First-principles data

Compound  Space group  Case  Method  Remark  Result  lab value
Co3Al2Se6  R3  spins 120° order  HSE06 hybrid DFT  -  highest spin magnetic moment among all atomic sites 2.373 μ_B  -
LiMnF₄  #14  (0 0 1) surface plane, 13.1 Å film  DFT (PBEsol)  -  highest spin magnetic moment among all atomic sites 3.327 μ_B  -
GdScO3  Pnma  -  HSE06 hybrid DFT  -  highest spin magnetic moment among all atomic sites 6.931 μ_B  -
BaSrMnZn2As2O2  I4mm  -0.5% biaxial strain in the (001) plane  HSE06 hybrid DFT  -  highest spin magnetic moment among all atomic sites 4.454 μ_B  -
Sc₂CoCrO₆  #148  -  HSE06 hybrid DFT  -  highest spin magnetic moment among all atomic sites 2.436 μ_B  -
Cs₂InCrI₆  #225  (1 1 0) surface plane, 16.6 Å film  HSE06 hybrid DFT  not the ground state  highest spin magnetic moment among all atomic sites 3.376 μ_B  -
CuMnOF3  P21  -  r2SCAN meta-GGA  -  highest spin magnetic moment among all atomic sites 3.800 μ_B  -
vanadium(III) chloride (VCl₃)  #162  -  r2SCAN meta-GGA  -  highest spin magnetic moment among all atomic sites 1.815 μ_B  -
MnCu₄In  #186  (101̄0) surface plane, 8.4 Å film  DFT (PBEsol)  doubtful: the result may have an error that comes from the set-up or the analysis  highest spin magnetic moment among all atomic sites 3.954 μ_B  -
Mg3MnN3  P-3  -  DFT (PBEsol)  -  highest spin magnetic moment among all atomic sites 1.489 μ_B  -
CoPt₂Pd  #123  spins parallel  DFT-LDA  -  highest spin magnetic moment among all atomic sites 1.871 μ_B  -
NaLi2MoF6  R-3  -  PBEsol+SOC  -  highest spin magnetic moment among all atomic sites 2.534 μ_B; largest single-atom μ_orb (magnitude) 0.070 μ_B  -
Ag₂FeBr₄  #65  -  r2SCAN meta-GGA  -  highest spin magnetic moment among all atomic sites 3.643 μ_B  -
MnC₁₈N₅H₁₆O₄  #2  +4.5% uniaxial strain along [001]  r2SCAN+SOC  -  highest spin magnetic moment among all atomic sites 3.647 μ_B; largest single-atom μ_orb (magnitude) 0.016 μ_B  -
wolframite-type scandium tantalate  #13  rhenium atom occupying a scandium lattice site (ReSc), 1 in 4  DFT (PBEsol)  doubtful: two programs disagree under PBEsol  highest spin magnetic moment among all atomic sites 1.550 μ_B  -
Cr₅Ir  #123  -1.5% biaxial strain in the (001) plane  DFT (PBEsol)  doubtful  highest spin magnetic moment among all atomic sites 0.221 μ_B  -
Cs₂UI₆  #164  -  PBEsol+SOC  -  highest spin magnetic moment among all atomic sites 1.694 μ_B; largest single-atom μ_orb (magnitude) 3.107 μ_B  -
VSn3SSe7  Pm  -  HSE06+D3(BJ)  doubtful: the run may have ended in a false, metastable or unconverged electronic or spin state  highest spin magnetic moment among all atomic sites 1.473 μ_B  -
InAl₅P₃Sb₃  #156  neutral vacancy on the antimony sublattice (VSb) (site 1 of 3), 48-atom cell  SCAN  -  highest spin magnetic moment among all atomic sites 0.086 μ_B  -
VSSe  Cm  -  HSE06+D3(BJ)  -  highest spin magnetic moment among all atomic sites 1.201 μ_B  -
In₃GaAl₃P₇  #8  neutral vacancy on the phosphorus sublattice (VP) (site 1 of 7), 42-atom cell  GAM  -  highest spin magnetic moment among all atomic sites 0.075 μ_B  -
VNbO₄  #12  (1 1 0) surface plane, 3.7 Å film  HSE06 hybrid DFT  -  highest spin magnetic moment among all atomic sites 1.624 μ_B  -
Mg₂RuFeO₆  #146  -  DFT (PBEsol)  doubtful  highest spin magnetic moment among all atomic sites 3.290 μ_B  -
RbCeS2  R-3m  +1.2% uniaxial strain along [1-100]  PBEsol+SOC  -  highest spin magnetic moment among all atomic sites 0.871 μ_B; largest single-atom μ_orb (magnitude) 0.701 μ_B  -
MnCr₂O₈  #147  spins parallel  DFT-LDA  -  highest spin magnetic moment among all atomic sites 2.196 μ_B  -
Co₂CrGaO₆  #146  +0.8% biaxial strain in the (0001) plane  HSE06 hybrid DFT  -  highest spin magnetic moment among all atomic sites 2.826 μ_B; 50th-percentile optical transition energy 4.715 eV  -
VMo₂TaSe₈  #156  +0.75% uniaxial strain along [11-20]  HSE06 hybrid DFT  -  highest spin magnetic moment among all atomic sites 1.327 μ_B  -
MnC₂N₂S₂  #12  spins up-up-down  LDA+U  -  highest spin magnetic moment among all atomic sites 4.483 μ_B; energy relative to the solution from a ferromagnetic initial guess -28.89 meV per Mn atom  MnC2N2S2 (C2/m): ordered moment = 4.02 μB (for Mn, at 1.5 K, by neutron diffraction, on a powder)
TlNiAlF6  P312  -  DFT (PBEsol)  -  highest spin magnetic moment among all atomic sites 1.645 μ_B  -
NiAgF₂  #166  (112̄0) surface plane, 4.4 Å film  AM05  -  highest spin magnetic moment among all atomic sites 1.615 μ_B  -
Cs₂NiF₅  #123  -  r2SCAN meta-GGA  -  highest spin magnetic moment among all atomic sites 0.837 μ_B  -
antifluorite potassium hexachlororhenate  -  -  DFT (PBEsol)  not the ground state  highest spin magnetic moment among all atomic sites 2.292 μ_B; 50th-percentile optical transition energy 7.952 eV  ordered moment = 2.6 μB (for Re, neutron diffraction)